Within hybrid DFT (HSE06), BeMgCs₂As₂ in Ibam is found to have a calculated E_gap of 1.50 eV.

Within hybrid DFT (HSE06), Ca8SnGeP2 in I4/mmm (at 1 GPa) is found to have a calculated E_gap of 0.00 eV.

Within hybrid DFT (HSE06), Rb₅AtCl₄ in C2/m is found to have a calculated E_gap of 4.40 eV.

magnesium chromate (MgCrO₄) in Cmcm was studied in GW (G₀W₀@r2SCAN), where its calculated E_gap equals 4.80 eV.

Cr₂InNa₃O₆ in C2/m was studied in hybrid DFT (HSE06), where its calculated E_gap equals 4.59 eV.

Within HSEsol, RhMnTe (110) in F-43m (10.7 Å thick film) is found to have a calculated E_gap of 0.00 eV.

K3Mo2Br9 in P63/m was studied in hybrid DFT (HSE06), where its calculated E_gap equals 3.29 eV.

Ag3Cd2AsO6 in C2/m (+1.2% shear strain between [010] and [100]) was studied in MVS, where its calculated E_gap equals 0.64 eV.

TiGeO₄ in Cmmm was studied in GW (G₀W₀@r2SCAN), where its calculated E_gap equals 3.19 eV.

Within r2SCANh, Sn₁₆Mg₁₅GeP₃₂ in I-4 is found to have a calculated E_gap of 0.81 eV.

Within DFT (r2SCAN), GaAuCd₂S₄ in I-42m is found to have a calculated E_gap of 0.79 eV.

Within DFT (PBEsol), CdK₂SiTe₄ in I-42m (100% unlike-species pairs, I-42m ordering) is found to have a calculated E_gap of 0.94 eV.

When unstrained Zr2Si (tetragonal, I4/mcm) is measured, the band gap is 0 eV (metallic, no gap). Within DFT (LDA), dizirconium silicide (Zr₂Si) in I4/mcm (+1.6% biaxial strain parallel to (001)) is found to have a calculated E_gap of 0.00 eV.

Within hybrid DFT (HSE06), magnesium cyanamide (MgCN₂) in Pnma (under 1.5 GPa) is found to have a calculated E_gap of 5.73 eV.

Cr₂NaTe₄ in P2/m was studied in DFT (r2SCAN), where its calculated E_gap equals 0.00 eV.

Within hybrid DFT (HSE06), IrCs₅O₆ in C2/m is found to have a calculated E_gap of 0.94 eV.

AlIn₂Mg₆ in P-62m was studied in DFT (r2SCAN), where its calculated E_gap equals 0.00 eV.

WMgSr₂N₄ in Pmmn was studied in DFT (r2SCAN), where its calculated E_gap equals 2.08 eV.

HgS₂O₆F₂ in P-3 was studied in r2SCAN+rVV10, where its calculated E_gap equals 3.52 eV.

A (311) slab of copper germanide (Cu₃Ge) in Pm-3m (11.0 Å thick film) was studied in r2SCAN+SOC, where its calculated E_gap equals 0.00 eV.

In the lab, BaSnO3 (Pm-3m) shows a band gap of 3.15 eV (powder, diffuse reflectance). Within r2SCAN0, cubic perovskite barium stannate is found to have a calculated E_gap of 4.06 eV.

Within HISS, SnHfS₂Te₂ in P3m1 (+3% axial strain along [11-20] at fixed cross-section) is found to have a calculated E_gap of 0.00 eV.

Within hybrid DFT (HSE06), PaMn₂O₆ in I4/mmm is found to have a calculated E_gap of 0.00 eV.

Within hybrid DFT (HSE06), SnPuCuS₃ in P2₁/m is found to have a calculated E_gap of 1.68 eV.